Formula, Symmetry, Case, observed, Theory, Remark, Result
In2HfCl2Br4, C2/m, -, -, MACE-MPA-0 (machine-learned potential), -, V/N 34.9 Å³/atom
hexagonal Mg₁₅Zr, "P6̄m2, No. 187", -, -, r²SCAN, -, worst-axis ρ0λ 27.1 ×10⁻¹⁶ Ω m²
tetragonal ScAg₃Au₁₂, "P4/mmm, No. 123", -, -, r²SCAN, -, average net Bader charge per Sc atom 1.75 e; average net Bader charge per Ag atom 0.29 e; average net Bader charge per Au atom -0.22 e
Ba3In4Bi4, Immm, -, -, r²SCAN+rVV10, -, real permittivity ε′ at 633 nm 3.5; imaginary relative permittivity (2nk) at 633 nm 20
GaSe on Mo0.75W0.25Se2, -, -, -, r²SCAN+rVV10 with HSE06 band edges, -, conduction band offset ΔEc (positive if lower in Mo₀.₇₅W₀.₂₅Se₂) 0.371 eV
infinite-layer SrCuO2, P4/mmm, -, -, LDA, -, average DOS within approximately ±0.2 eV of the Fermi level 0.183 states/eV per atom; Fermi velocity averaged over the Fermi surface 6.631 10⁵ m/s
hexagonal ScTe (scandium monotelluride), "P6₃/mmc, No. 194", -, "ScTe (hexagonal, P63/mmc): density 5.65 g/cm³ (298 K)", r²SCAN, -, volumetric mass density 5.64 g/cm3; decomposition energy (negative if stable) 19 meV atom⁻¹; atomisation energy per atom 4.47 eV atom⁻¹; N(EF) 0.58 per eV per atom
tetragonal Ba₂CuHgO₄ (Hg1201), "P4/mmm, No. 123", -, -, r²SCAN shifted to the HSE06 gap, -, "computed E_onset − Eg 0.89 eV; absorption threshold for vertical transitions at α = 10 μm⁻¹ 2.51 eV; linear absorption coefficient (direct transitions, 589 nm) 0.00 per μm; theoretical maximum power conversion efficiency of a 0.5 μm thick solar cell from direct absorption 7.2 %"
tetragonal La₂Ni₃PtSb₄, "P4̄m2, No. 115", -, -, r²SCAN, -, spectral position of the reflectivity minimum 390 nm; reflectivity at the dip 41 %
α-quartz silica, -, O self-interstitial adjacent to Hf substituting for Si, -, PBE0, -, (0/-1) CTL above the VBM 3.95 eV; (-1/-2) CTL above the VBM 4.74 eV
rhombohedral CaZr₂Ge₂O₆(BO₃)₂, "R3̄, No. 148", -, -, HSE, -, computed band gap 6.15 eV
rhombohedral HfSn₃S₈, "R3̄m, No. 166", -, -, GGA-PBEsol, doubtful, static dielectric constant 22.4
InSbO4, Cmmm, -, -, r²SCAN, -, u_rms(In) along a at 298 K 0.064 Å; root-mean-square displacement of indium atoms along b at 298 K 0.070 Å; root-mean-square displacement of indium along the c axis at 298 K 0.052 Å; u_rms(Sb) along a at 298 K 0.050 Å; root-mean-square displacement of antimony atoms along b at 298 K 0.064 Å; root-mean-square displacement of antimony along the c axis at 298 K 0.048 Å
monoclinic K₂Y₄Cu₄Se₉, "C2/m, No. 12", "(001) surface plane, top layer Se, then Y, Se and Cu, from the bulk band edges", -, HSE, -, E_vac − E_CBM 3.43 eV
orthorhombic TeO₂ (tellurium dioxide), "Fdd2, No. 43", -, "TeO2 (alpha-TeO2 tetragonal, P41212): highest zone-centre phonon 784 cm⁻¹ (single crystal, polarized Raman)", r²SCAN, without LO-TO splitting, top zone-centre optical mode 757 1/cm
hexagonal Zr₆CuBi₂, "P6̄2m, No. 189", -, -, r²SCAN, -, interband imaginary permittivity ε″ at 3 eV 13; interband imaginary permittivity ε″ at 5 eV 9.6